Simulation summary

Formula & Symmetry & System & Functional & Remark & Result & observed \\
\hline
PbSn(BF4)F3 & Cc & - & r²SCAN & - & density 4.89 g/cm³; cohesive energy 4.60 eV/atom & - \\
Br2Ga2Hg3Te5 & P1 & - & r²SCAN+rVV10 & - & density 6.44 g/cm³; energy above competing phases 34 meV/atom; cohesive energy 2.36 eV/atom & - \\
Sr2CrRuO6 & R-3 & - & r²SCAN & - & density 5.91 g/cm³; cohesive energy 5.41 eV/atom & - \\
layered Li2MnO3 & C2/m & - & PBE+U & - & formation energy -2.10 eV/atom & formation enthalpy = -1230 kJ/mol (powder, quoted experimental value) \\
Be2F8K2LiNa & P-3m1 & - & GW (G₀W₀@r²SCAN) & - & calculated band gap 12.12 eV & - \\
low quartz (silicon dioxide) & - & +1.2% uniaxial strain along [0001] & PBEsol & without LO-TO splitting & highest zone-center phonon 1143 cm-1 & unstrained SiO2 (P3221): highest zone-centre phonon = 1157 cm⁻¹ (1.5 K, infrared reflectivity fit) \\
La2O2(CO3) & Cmcm & - & r²SCAN & - & formation energy -3.03 eV/atom & - \\
KN4NaNb2 & I-4 & - & HSE06 & - & calculated band gap 3.44 eV & - \\
YBiTe3 & R-3m & - & r²SCAN & - & magnetic moment 0.00 μB/atom & - \\
Li2NbO6Ta & R-3 & +4.5% biaxial strain in the (0001) plane, other dimensions held & PBE & - & calculated smallest direct gap 2.696 eV & - \\
MnSc2GaO6 & P-6m2 & double counting: following, kelvin: 600 & PBEsol+DMFT at 600 K & - & magnetic ions' share of the states at the poorer edge of that gap 63 % & - \\
RbPt2B2 & Fddd & - & r²SCAN & - & volume 16.6 Å³/atom & - \\
rock-salt scandium antimonide & - & - & rSCAN & - & density of states within about 0.2 eV of the Fermi level 0.147 states/eV per atom & - \\
LiHfAs2 & R-3m & no spin & r²SCAN & - & bulk modulus 51 GPa & - \\
AlIn2Pt8 & P4/mmm & - & r²SCAN & - & formation energy -0.50 eV/atom & - \\
ordered AlP0.5As0.5 & P-4m2 & - & GFN1-xTB (tight binding) & - & volume 21.4 Å³/atom & - \\
Be3Fe & P63/mmc & - & r²SCAN & - & shear modulus 106 GPa; Young's modulus 258 GPa & - \\
calcium hexafluoroplatinate (CaPtF6) & R-3 & - & HSE06 & - & calculated band gap 4.97 eV & - \\
CsCl-type rhodium aluminide & - & - & PBEsol & - & density of states within about 0.4 eV of the Fermi level 0.321 states/eV per atom; shear modulus (Hill average) 107.5 GPa; Young's modulus (Hill average) 276.0 GPa; elastic constant C11 336.6 GPa; elastic constant C12 151.2 GPa; elastic constant C44 118.6 GPa & - \\
K2CaMgF6 & Fm-3m & - & r²SCAN & - & density 2.903 g/cm³; mean distance to the nearest neighbour 2.194 Å; lattice constant a 8.373 Å; mean distance from Mg to its 6 nearest neighbours 1.971 Å; mean distance from Ca to its 6 nearest neighbours 2.215 Å & - \\
Hg2Na3 & P42/mnm & - & r²SCAN & - & density 5.68 g/cm³; energy above competing phases -9 meV/atom; cohesive energy 1.06 eV/atom; states at Fermi level 0.35 per eV per atom & density = 5.66 g/cm³ (Hg2Na3 type, X-ray density from lattice parameters) \\
Cl6LiNaV2 & R3 & - & r²SCAN+U & - & volume 21.3 Å³/atom & - \\
Ni3S8 & R-3 & - & PBE & - & magnetic moment 0.00 μB/atom & - \\
Cl6Li2W & P-1 & - & r²SCAN+U & the magnetic order is undecided & largest atomic moment 1.27 μB; magnetisation 0.11 T; lead of parallel spins over the best other order 0.0 meV per magnetic atom & - \\
MgO3Zn2 & I-4m2 & +4.5% uniaxial strain along [001] & PBEsol & - & mean transverse strain -1.852 % & - \\
AsIn3P2 & I-4m2 & - & SevenNet-l3i5 (machine-learned potential) & - & volume 27.5 Å³/atom & - \\
Hg2SeTe & P-4m2 & on the lattice of Cd2SeTe & HSE06 & - & calculated band gap 0.00 eV & - \\
Li2RhAlO4 & P-3m1 & - & HSE06 & - & calculated smallest direct gap 3.257 eV & - \\
Ra2YPaO6 & Fm-3m & - & HSE06 & - & calculated band gap 5.50 eV & - \\
Cl6CrCs2Tl & Fm-3m & - & PBE & - & density 3.77 g/cm³; energy above competing phases 8 meV/atom; cohesive energy 3.15 eV/atom & - \\
CaCo3(P2O7)2 & P21/c & - & r²SCAN+U & - & shear modulus 51 GPa; Young's modulus 132 GPa & - \\
HfSTe & P3m1 & sheet, 1 layer & PBE+D3(BJ) & - & cleavage energy 0.43 J/m2 & - \\